According to an estimate of Ce³⁺'s light (r2SCAN+U ΔSCF and a learned potential's force constants), double perovskite La$_{2}$MgHfO$_{6}$ has a Ce(III) luminescence Stokes shift (est.) of 0.64 eV and an estimated PL linewidth of each Ce(III) doublet component at T = 300 K of 314 meV.
At the an estimate of Ce³⁺'s light (PBEsol ΔSCF and a learned potential's force constants) level, LaMg$_{2}$PN$_{4}$ (No. 121) shows a Ce(III) luminescence Stokes shift (est.) of 0.21 eV and an estimated PL linewidth of each Ce(III) doublet component at T = 300 K of 188 meV.
At the an estimate of Ce³⁺'s light (PBEsol ΔSCF and a learned potential's force constants) level, BaSBr (No. 71) shows a Ce(III) luminescence Stokes shift (est.) of 0.38 eV and an estimated PL linewidth of each Ce(III) doublet component at T = 300 K of 240 meV.
According to an estimate of Ce³⁺'s light (r2SCAN+U ΔSCF and a learned potential's force constants), LiYI$_{4}$ (No. 13) has a Ce(III) luminescence Stokes shift (est.) of 0.12 eV and an estimated PL linewidth of each Ce(III) doublet component at T = 300 K of 132 meV.
At the an estimate of Ce³⁺'s light (PBEsol ΔSCF and a learned potential's force constants) level, Ca$_{3}$Al$_{2}$Hf$_{2}$SiO$_{12}$ (No. 98) (site: Ca2) shows a Ce(III) luminescence Stokes shift (est.) of 0.23 eV and an estimated PL linewidth of each Ce(III) doublet component at T = 300 K of 202 meV.
At the an estimate of Ce³⁺'s light (r2SCAN+U ΔSCF and a learned potential's force constants) level, Li$_{4}$Ca$_{3}$Si$_{2}$N$_{6}$ (No. 12) shows a Ce(III) luminescence Stokes shift (est.) of 0.20 eV and an estimated PL linewidth of each Ce(III) doublet component at T = 300 K of 198 meV.
At the an estimate of Ce³⁺'s light (r2SCAN+U ΔSCF and a learned potential's force constants) level, GdOF (R-3m) shows a Ce(III) luminescence Stokes shift (est.) of 0.32 eV and an estimated PL linewidth of each Ce(III) doublet component at T = 300 K of 241 meV.